First-principles data

1. orthorhombic CuPdTi2Hf2 [No. 65], 1 + 1 superlattice: PBEsol+DMFT electronic specific-heat coefficient γ 8.502 mJ/(mol K²)
2. orthorhombic SnAl3Sr4 [No. 25]: DFT (r2SCAN) energy above hull (E_hull) 80 meV per atom, cohesion energy 3.04 eV per atom, density of states at the Fermi energy 0.59 per eV per atom, bare linear specific-heat coefficient γ_b 11.04 mJ/(mol K²), density 3.35 g/cm3, energy of formation including the spin-orbit interaction -0.386 eV per atom
3. tetragonal SnRh4Sc5 [No. 123]: DFT (r2SCAN) energy above hull (E_hull) 39 meV per atom, cohesion energy 5.48 eV per atom, density of states at the Fermi energy 0.30 per eV per atom, bare linear specific-heat coefficient γ_b 7.0 mJ/(mol K²), density 7.02 g/cm3, energy of formation including the spin-orbit interaction -0.962 eV per atom
4. rhombohedral Nb3TiZr3N8 [No. 166]: DFT (r2SCAN) energy above hull (E_hull) 61 meV per atom, cohesion energy 6.87 eV per atom, density of states at the Fermi energy 0.42 per eV per atom, bare linear specific-heat coefficient γ_b 14.7 mJ/(mol K²), density 6.81 g/cm3
5. orthorhombic Rh5CoSc6 [No. 65]: DFT (r2SCAN) energy above hull (E_hull) 3 meV per atom, cohesion energy 5.62 eV per atom, density of states at the Fermi energy 0.26 per eV per atom, bare linear specific-heat coefficient γ_b 7.4 mJ/(mol K²), density 7.11 g/cm3
6. BeP2N4 [R-3]: DFT (r2SCAN) 50 K vibrational entropy 0.7 J/(mol K), 100 K vibrational entropy 4.9 J/(mol K), 200 K vibrational entropy 26.6 J/(mol K), 298 K vibrational entropy 53.9 J/(mol K), 600 K vibrational entropy 134.4 J/(mol K), 1000 K vibrational entropy 211.4 J/(mol K)
7. monoclinic Sn3Au2Ca2 [No. 12]: DFT (r2SCAN) energy above hull (E_hull) 133 meV per atom, cohesion energy 3.53 eV per atom, density of states at the Fermi energy 0.47 per eV per atom, bare linear specific-heat coefficient γ_b 7.70 mJ/(mol K²), density 7.93 g/cm3, energy of formation including the spin-orbit interaction -0.561 eV per atom
8. tetragonal ScTiCu4SiAl [No. 123]: PBEsol+DMFT electronic specific-heat coefficient γ 7.240 mJ/(mol K²)
9. monoclinic ZrSc2Ca3As6 [No. 12]: DFT (r2SCAN) energy above hull (E_hull) 69 meV per atom, cohesion energy 4.46 eV per atom, density of states at the Fermi energy 0.36 per eV per atom, bare linear specific-heat coefficient γ_b 10.2 mJ/(mol K²), density 4.46 g/cm3
10. tetragonal Ni2DyB2C [No. 139]: DFT (r2SCAN) energy above hull (E_hull) 0.0 meV per atom, density of states at the Fermi energy 0.53 per eV per atom, bare linear specific-heat coefficient γ_b 7.44 mJ/(mol K²), density 8.11 g/cm3
11. tetragonal Pd3MnSr2As4 [No. 115]: DFT (r2SCAN) energy above hull (E_hull) 20 meV per atom, cohesion energy 3.90 eV per atom, density of states at the Fermi energy 0.31 per eV per atom, bare linear specific-heat coefficient γ_b 7.3 mJ/(mol K²), density 6.99 g/cm3
12. hexagonal InNi3 [No. 194], -2.4% uniaxial strain along [1-100], other dimensions held: PBEsol+DMFT electronic specific-heat coefficient γ 24.772 mJ/(mol K²) [experiment: InNi3 (P63/mmc): Sommerfeld coefficient 51.6 mJ/(mol K²) (with the phonons' share taken from Ni₃Sn, at a low temperature, from the heat capacity, on a sintered polycrystal)]
13. tetragonal Co4ZrB4 [No. 86]: DFT (r2SCAN) energy above hull (E_hull) 31 meV per atom, cohesion energy 5.94 eV per atom, density of states at the Fermi energy 0.22 per eV per atom, bare linear specific-heat coefficient γ_b 4.68 mJ/(mol K²), density 7.41 g/cm3
14. tetragonal WVSb [No. 139]: r2SCAN+rVV10 energy above hull (E_hull) 147 meV per atom, cohesion energy 5.41 eV per atom, density of states at the Fermi energy 0.39 per eV per atom, bare linear specific-heat coefficient γ_b 2.79 mJ/(mol K²), density 10.31 g/cm3, energy of formation including the spin-orbit interaction -0.028 eV per atom
15. orthorhombic Cu5K2Te5 [No. 63]: r2SCAN+rVV10 energy above hull (E_hull) 0.0 meV per atom, cohesion energy 3.34 eV per atom, density of states at the Fermi energy 0.19 per eV per atom, bare linear specific-heat coefficient γ_b 5.3 mJ/(mol K²), density 5.70 g/cm3, energy of formation including the spin-orbit interaction -0.419 eV per atom
16. La6ZnIn2 [P-62m]: DFT (r2SCAN) energy above hull (E_hull) 42 meV per atom, cohesion energy 3.69 eV per atom, density of states at the Fermi energy 0.91 per eV per atom, bare linear specific-heat coefficient γ_b 19.26 mJ/(mol K²), density 6.40 g/cm3
17. BaCa3Rh [P1]: DFT (r2SCAN) energy above hull (E_hull) 39 meV per atom, cohesion energy 2.95 eV per atom, density of states at the Fermi energy 0.67 per eV per atom, bare linear specific-heat coefficient γ_b 7.95 mJ/(mol K²), density 3.17 g/cm3
18. orthorhombic BiSbS3 [No. 62]: r2SCAN+rVV10, harmonic ratio of the frequencies just above and just below the lowest phonon gap in r2SCAN (1 for a gapless spectrum) 1.04, vibrational zero-point energy at the r²SCAN level 30.3 meV per atom, S_vib(298 K, r2SCAN) 185.0 J/(mol K)
19. amorphous Ga24Sb18Se33Te25: r2SCAN+rVV10 (remark: a learned potential made the glass) vibrational entropy at 300 K 5.17 k_B per atom, zero-point energy (ZPE) 23.6 meV per atom
20. orthorhombic InHg2Au2PdLa3 [No. 38]: DFT (r2SCAN) energy above hull (E_hull) 0.0 meV per atom, cohesion energy 3.71 eV per atom, density of states at the Fermi energy 0.67 per eV per atom, bare linear specific-heat coefficient γ_b 14.22 mJ/(mol K²), density 10.65 g/cm3, energy of formation including the spin-orbit interaction -0.847 eV per atom
21. HfCoNiIn [F-43m]: DFT (r2SCAN) energy above hull (E_hull) 0.0 meV per atom, cohesion energy 4.91 eV per atom, density of states at the Fermi energy 0.24 per eV per atom, bare linear specific-heat coefficient γ_b 2.32 mJ/(mol K²), density 11.13 g/cm3, energy of formation including the spin-orbit interaction -0.378 eV per atom
22. orthorhombic Li4YbB2O6 [No. 58]: DFT (r2SCAN) energy above hull (E_hull) 19 meV per atom, cohesion energy 5.50 eV per atom, density of states at the Fermi energy 0.12 per eV per atom, bare linear specific-heat coefficient γ_b 3.6 mJ/(mol K²), density 4.06 g/cm3, energy of formation including the spin-orbit interaction -2.588 eV per atom
23. rhombohedral Zr4ZnS8 [No. 166]: DFT (r2SCAN) energy above hull (E_hull) 88 meV per atom, cohesion energy 5.29 eV per atom, density of states at the Fermi energy 0.46 per eV per atom, bare linear specific-heat coefficient γ_b 14.2 mJ/(mol K²), density 4.05 g/cm3
24. cubic GaCuPtHf [No. 216]: DFT (r2SCAN) energy above hull (E_hull) 117 meV per atom, cohesion energy 5.36 eV per atom, density of states at the Fermi energy 0.30 per eV per atom, bare linear specific-heat coefficient γ_b 2.84 mJ/(mol K²), density 13.5 g/cm3, energy of formation including the spin-orbit interaction -0.661 eV per atom